Simulation summary

At the HSE06 level, Na3Cm2(BO3)3 (Amm2) shows a calculated direct band gap of 4.82 eV and a calculated Eg^SOC of 4.50 eV.
According to r2SCAN, Ti4CoRh (P4/mmm) has a mean imaginary part of the interband dielectric function from 800 to 2500 nm of 40.
At the LDA level, VRuCu2 (P4/mmm) shows an E_f of 0.02 eV per atom.
At the r2SCAN+D3(BJ)-ATM level, InGaO3 (Pcca) shows a lowest zone-centre optic mode frequency (negative when imaginary) of 74.44 cm⁻¹, a ⟨ε∞⟩ of 4.183 and a mean long-wavelength refractive index of 2.045.
At the MACE-MPA-0 (machine-learned potential) level, RbBaP (P6_3/mmc) shows a volume of 33.0 A^3/atom.
According to PBEsol + spin-orbit coupling, ThNiIn (P-62m) has a λe-ph of 0.41, a relative contribution of the three lowest phonon branches to λ of 31 %, a superconducting Tc of 0.21 K, an anisotropic superconducting transition temperature of 0.30 K, a McMillan superconducting critical temperature of 0.25 K and a superconducting transition temperature from the Allen–Dynes formula of 0.25 K.
According to r2SCAN+U, LaMnO3 (P6_3/mmc) has an E_f of -2.90 eV per atom. In the lab, LaMnO3 (Pnma) shows a formation enthalpy of -1425 kJ/mol, or -2.954 eV/atom (298.15 K, experimental standard enthalpy).
According to r2SCAN + spin-orbit coupling, C10H10O5Pb (P-1) has an Eg (r2SCAN+SOC) of 3.80 eV.
According to HSE06, C10H15ClN4OSZn (P-1) has a calculated energy gap of 2.73 eV.
At the HSE06 level, orthorhombic NbO(PO4) shows a calculated energy gap of 3.76 eV.
At the GW (G0W0 from r2SCAN) level, Y3NbO7 (Cmcm) (+0.8% biaxial strain in the (001) plane) shows a calculated energy gap of 4.77 eV.
At the r2SCAN level, Sc2Co2Ge (Immm) shows a magnetization M of 0.20 μB per atom.
According to r2SCAN, YFeNi4 (P-6m2) has an avg. Bader charge (Y) of 1.71 e, an avg. Bader charge (Fe) of 0.10 e and an avg. Bader charge (Ni) of -0.45 e.
At the r2SCAN+rVV10 level, amorphous silicon yttrium boron oxynitride (Y/(Si+Y+B) = 0.28, B/(Si+Y+B) = 0.14, N/(N+O) = 0.48) (remark: a learned potential made the glass) shows a longitudinal wave velocity of 6.79 km s⁻¹ and a transverse sound velocity of 3.78 km s⁻¹.
According to r2SCAN+rVV10, a-B0.56Si0.44O1.72 (remark: a learned potential made the glass) has a harmonic specific heat at 500 K of 1.09 J/(g K) and a harmonic specific heat at 600 K of 1.17 J/(g K).
According to r2SCAN, Ni5Cu2Sb (I4/mmm) has a Vzz at the Cu nucleus of 0.78 ×10²¹ V/m², a (Vxx − Vyy)/Vzz at the Cu site of 0.00, an unsigned quadrupole coupling constant (QCC) of Cu of 4.14 MHz, a Cu NQR frequency ν_NQR (highest line) of 2.07 MHz, a Vzz at the Sb nucleus of -1.45 ×10²¹ V/m² and a (Vxx − Vyy)/Vzz at the Sb site of 0.00.
At the r2SCAN level, ordered Ni3Sn0.5Ge0.5 (P4/mmm) shows an electronic density of states at the Fermi level N(EF) of 0.49 per eV per atom.
At the r2SCAN+rVV10 level, SrCa2Sb2 (P-3m1) shows a mean vibrational wavenumber of the Sr sublattice of 93 cm⁻¹, a mean vibrational wavenumber of the Ca sublattice of 166 cm⁻¹ and a mean vibrational wavenumber of the Sb sublattice of 96 cm⁻¹.
According to r2SCAN, La2RuC4 (Ibam) has a volume of 15.8 A^3/atom.
At the r2SCAN+rVV10 with HSE06 band edges level, interstitial phosphorus (P_i) in ordered In0.875Ga0.125P (F-43m) shows a (+/0) charge transition level above the VBM of 0.74 eV, a (+/0) charge transition level below the CBM of 0.67 eV, a (0/−) charge transition level above the VBM of 1.29 eV and a (0/−) charge transition level below the CBM of 0.11 eV.
According to LDA, W3Co (Pm-3n) (remark: doubtful) has an E_f of 0.10 eV per atom.
At the PBEsol level, substitutional cadmium on the germanium site (Cd_Ge) in kesterite Cu2ZnGeS4 (I-4) (1-in-4 replacement) shows a substitution energy E_sub of 0.67 eV.
According to r2SCAN+rVV10, Er(NO3)3 (P2_1/c) has a bulk modulus divided by modulus of rigidity of 1.75, a longitudinal speed of sound of 3.68 km s⁻¹, a transverse wave speed cT of 2.09 km s⁻¹, an average sound velocity of 2.33 km s⁻¹, a Debye temperature of 304 K and a minimum phonon thermal conductivity of 0.84 W/mK.
At the r2SCAN+U level, FeSnSbO6 (P4_2nm) shows a 1D u_rms(Fe) at 298 K of 0.062 Å, a 1D u_rms(Sn) at 298 K of 0.054 Å, a 1D u_rms(Sb) at 298 K of 0.051 Å and a 1D u_rms(O) at 298 K of 0.072 Å.
At the r2SCAN level, Sc3Cu2Ga (P-3m1) shows a spectral reflectance R(λ) at 450 nm of 39 %, a spectral reflectance R(λ) at 550 nm of 43 %, a spectral reflectance R(λ) at 633 nm of 45 % and a spectral reflectance R(λ) at 650 nm of 46 %.
According to r2SCAN, Ca3Ag3Al8 (Immm) (remark: metallic, and in good metals electrons carry most of the heat) has a bulk modulus divided by modulus of rigidity of 1.46, a longitudinal speed of sound of 5.79 km s⁻¹, a transverse wave speed cT of 3.46 km s⁻¹, an average sound velocity of 3.83 km s⁻¹, a Debye temperature of 419 K and a minimum phonon thermal conductivity of 0.96 W/mK.
According to r2SCAN, FeB-type YNi (Pnma) has a mean vibrational wavenumber of the Y sublattice of 124 cm⁻¹ and a mean vibrational wavenumber of the Ni sublattice of 133 cm⁻¹.
At the r2SCAN and r2SCAN+rVV10 level, Ag2InAlSe4 (I-4) (remark: signs depend on the cell's orientation) shows a purely electronic Pockels coefficient r41 of -2.27 pm/V, a purely electronic Pockels coefficient r63 of -2.22 pm/V, a purely electronic Pockels coefficient r51 of 1.61 pm/V and a purely electronic Pockels coefficient r13 of 1.58 pm/V.
According to r2SCAN, Zr2CS MAX phase (P6_3/mmc) has a temperature coefficient of resistivity at 300 K of 0.44 % per K, an electrical resistivity at 77 K of 1.3 μΩ-cm, a 300 K resistivity of a 8 nm line along the most conductive of the three axes of 38 μΩ-cm, a current-weighted electron mean free path at 300 K of 20 nm, a τ_Drude (300 K) of 28 fs and an electronic thermal conductivity from the Wiedemann–Franz law at 300 K of 46 W/mK.
At the r2SCAN level, the (100) facet of rock-salt BaO (remark: on (100), next to Ba and O) shows a r²SCAN barrier height Eb for dissociative chemisorption of gaseous H2 of 0.051 eV, a r2SCAN E_act for H2_ads dissociation of 0.14 eV, a r2SCAN saddle-point energy for H2 dissociation of 0.05 eV and a DFT-r2SCAN energy of side-by-side H2 dissociation products of -0.03 eV.
According to r2SCAN+rVV10, the neutral tellurium vacancy (V_Te) in beta-MoTe2 (Wyckoff 2e, x = 0.56, y = 0.25, z = 0.4, tellurium-rich growth conditions) has a formation energy of 1.95 eV.
At the r2SCAN with HSE06 band edges level, an interstitial zinc atom (Zn_i) in β-Si3N4 shows a zero-phonon line (ZPL) for hole capture at q = 0 of 3.04 eV, an E_rel (h⁺ capture at q = 0) of 0.88 eV, an average vibrational quantum for hole capture by a center of charge 0 of 74 meV, a classical barrier ΔEb for non-radiative hole capture in the 0 charge state of 1.33 eV, a vertical emission energy for radiative hole capture by the 0 state of 2.16 eV and a full width at half maximum of the emission band at 300 K for hole capture at charge 0 of 0.63 eV.